At the PBE level, HfZrN (R3m) shows a crystallographic density D_x of 9.79 g/cm^3, an energy above the lowest-energy combination of other phases of 67 meV/atom, a crystal binding energy relative to isolated atoms of 7.11 eV atom⁻¹ and a DOS at the Fermi level of 0.77 per eV per atom.
At the PBE+D3(BJ) level, S5SeSn4Te2 (Cm, monoclinic) shows an electronic density of states near the Fermi level (within about 0.4 eV) of 0.154 states/eV per atom.
At the r2SCAN with spin-orbit coupling level, Cs2TlH2 (R-3m) shows a signed inversion gap at the r2SCAN level (positive if normal, negative if inverted) of 0.83 eV.
At the r2SCAN level, cadmium metastannate (CdSnO3) (R3c, rhombohedral) shows an enthalpy of formation of -1.63 eV atom⁻¹.
At the r2SCAN level, B6Ca3Co7Ni2 (Cmmm, orthorhombic) shows a largest site-resolved magnetic moment of 0.60 μB, a spontaneous magnetization of 0.00 T and a magnitude of the spin polarisation of the Fermi-level density of states of 0.0 %.
According to LDA, CoNiSi4(11-20) (R-3m, rhombohedral) (7.5 Å film) (remark: doubtful) has an electronic density of states near the Fermi level (within about 0.2 eV) of 0.375 states/eV per atom.
According to r2SCAN, inverse perovskite strontium lithium hydride has a crystallographic density D_x of 2.96 g/cm^3, an energy above the lowest-energy combination of other phases of -23 meV/atom and a crystal binding energy relative to isolated atoms of 2.68 eV atom⁻¹. Experiment gives LiSrH3 (Pm-3m) a density of 2.877 g/cm³ (perovskite, X-ray powder diffraction).
At the PBEsol level, AsCaRb (P4/nmm, tetragonal) shows a mean atomic volume of 34.1 Å³/atom.
According to PBEsol, YZn (R-3m, rhombohedral) has a transverse sound velocity v_t of the polycrystalline aggregate of 2.393 km/s and a Debye temperature derived from elastic moduli of 284.3 K. Experimentally, YZn (Pm-3m) has a Debye temperature of 306.8 K (single crystal, from elastic constants, single-crystal elastic constants).
According to r2SCAN+rVV10, CuHg2IS2 (Cmc2_1, orthorhombic) has a magnetic moment of 0.00 μ_B/atom.
At the PBEsol level, ordered Ga0.5Al0.5N (P3m1, trigonal) (-1% biaxial strain in the (11-20) plane) shows a lattice strain perpendicular to the (11-20) planes of 0.678 %.
According to r2SCAN+D4, BiCdO2I (Cmcm) has a magnetic moment of 0.00 μ_B/atom.
At the BLYP level, AgIr (P-6m2, hexagonal) (on the lattice of IrCu) shows an electronic density of states near the Fermi level (within about 0.2 eV) of 1.154 states/eV per atom, an avg. Fermi velocity v_F of 3.296 10⁵ m/s, a direction-averaged ω_p of 6.906 eV, an unscreened plasma energy in the basal plane of 7.442 eV, a Drude plasma energy ħω_p along the c axis of 5.683 eV and a product of resistivity and electron mean free path, averaged over directions of 5.828 10⁻¹⁶ Ω m².
At the r2SCAN+rVV10 level, lithium magnesium nitride (LiMgN) (Fddd, orthorhombic) shows a computed band-gap energy of 2.96 eV. In experiments on LiMgN (alloy, Fm-3m), the band gap is 3.3 eV.
At the r2SCAN level, Fe2PdSi (F-43m, cubic) shows a crystallographic density D_x of 8.15 g/cm^3, an energy above the lowest-energy combination of other phases of 139 meV/atom, a crystal binding energy relative to isolated atoms of 4.75 eV atom⁻¹ and a DOS at the Fermi level of 0.35 per eV per atom.
According to Vashishta (force field), a two-dimensional crystal of indium phosphide (InP) (P4/nmm, tetragonal) (4 layers) (remark: doubtful: it includes the strain energy of another functional's geometry) has an energy of cleavage of 1.69 J/m².
According to r2SCAN+rVV10, NaAg2YCl6 (R-3) has an enthalpy of formation of -1.76 eV atom⁻¹.
According to SevenNet-0 (machine-learned potential), rock-salt MgS (Fm-3m) (-3% uniaxial strain along [110]) has a mean atomic volume of 17.6 Å³/atom. Measurements on unstrained MgS (Fm-3m) find a volume of 17.61 Å³/atom (diffraction).
According to r2SCAN, CNReU (Pnma, orthorhombic) has a crystallographic density D_x of 15.24 g/cm^3, an energy above the lowest-energy combination of other phases of 158 meV/atom, a crystal binding energy relative to isolated atoms of 7.00 eV atom⁻¹ and a DOS at the Fermi level of 0.56 per eV per atom.
At the r2SCAN+rVV10 level, Heusler GeMnNi2 (Fm-3m, cubic) shows a crystallographic density D_x of 8.57 g/cm^3, an energy above the lowest-energy combination of other phases of 11 meV/atom, a crystal binding energy relative to isolated atoms of 4.64 eV atom⁻¹ and a DOS at the Fermi level of 0.51 per eV per atom.
According to r2SCAN, hexagonal vanadium diboride has an electronic density of states near the Fermi level (within about 0.2 eV) of 0.378 states/eV per atom and an avg. Fermi velocity v_F of 5.142 10⁵ m/s.
According to r2SCAN, IrMgSb (F-43m, cubic) has an enthalpy of formation of -0.45 eV atom⁻¹.
At the r2SCAN level, AcTh3N5 (R3m) shows a crystallographic density D_x of 10.00 g/cm^3, an energy above the lowest-energy combination of other phases of 79 meV/atom and a crystal binding energy relative to isolated atoms of 6.66 eV atom⁻¹.
At the r2SCAN+rVV10 level, CaSiH (R-3m) shows a crystallographic density D_x of 2.23 g/cm^3, an energy above the lowest-energy combination of other phases of 34 meV/atom, a crystal binding energy relative to isolated atoms of 3.66 eV atom⁻¹ and a DOS at the Fermi level of 0.15 per eV per atom.
At the PBEsol level, GaAlO3 (Cm) (+2.25% biaxial strain in the (001) plane) (remark: doubtful) shows a hole eff. mass (directional harmonic avg.) of 5.284 m₀.
According to PBEsol, CoPZr (F-43m, cubic) (remark: without LO-TO splitting) has an ω_max(Γ) of 303 cm^-1.
According to r2SCAN+rVV10, silver metaphosphate (AgPO3) (P2_1/c, monoclinic) has a crystallographic density D_x of 4.82 g/cm^3, an energy above the lowest-energy combination of other phases of 31 meV/atom and a crystal binding energy relative to isolated atoms of 4.76 eV atom⁻¹.
At the r2SCAN+rVV10 level, FHO2Si (P2_12_12_1, orthorhombic) shows a mean atomic volume of 11.8 Å³/atom.
According to HSE06 defect energies in mass action, 4H-SiC, doped with 10^17.6 cm⁻³ Al, grown at 1400 °C with anion share 1 and 10^−1 bar of hydrogen, annealed at 1200 °C (remark: hydrogen from H2 or its compound with the anion, whichever gives it the lower chemical potential) has a log₁₀ of the free-hole density n_h in cm⁻³ of 16.78 and a dopant supersaturation of -0.940 eV.
At the r2SCAN+rVV10 level, Cd3AsI3 (Pmm2) shows a crystallographic density D_x of 5.17 g/cm^3, an energy above the lowest-energy combination of other phases of 15 meV/atom and a crystal binding energy relative to isolated atoms of 2.13 eV atom⁻¹.
According to r2SCAN+U+rVV10, TiCl3 (Cc) has a crystallographic density D_x of 2.75 g/cm^3 and an energy above the lowest-energy combination of other phases of 52 meV/atom. In the lab, TiCl3 (α, R-3) shows a density of 2.66 g/cm³ (293 K, pycnometry).
According to r2SCAN+rVV10, BiCaCl6Na (P312, trigonal) has a crystallographic density D_x of 3.30 g/cm^3, an energy above the lowest-energy combination of other phases of 11 meV/atom and a crystal binding energy relative to isolated atoms of 3.48 eV atom⁻¹.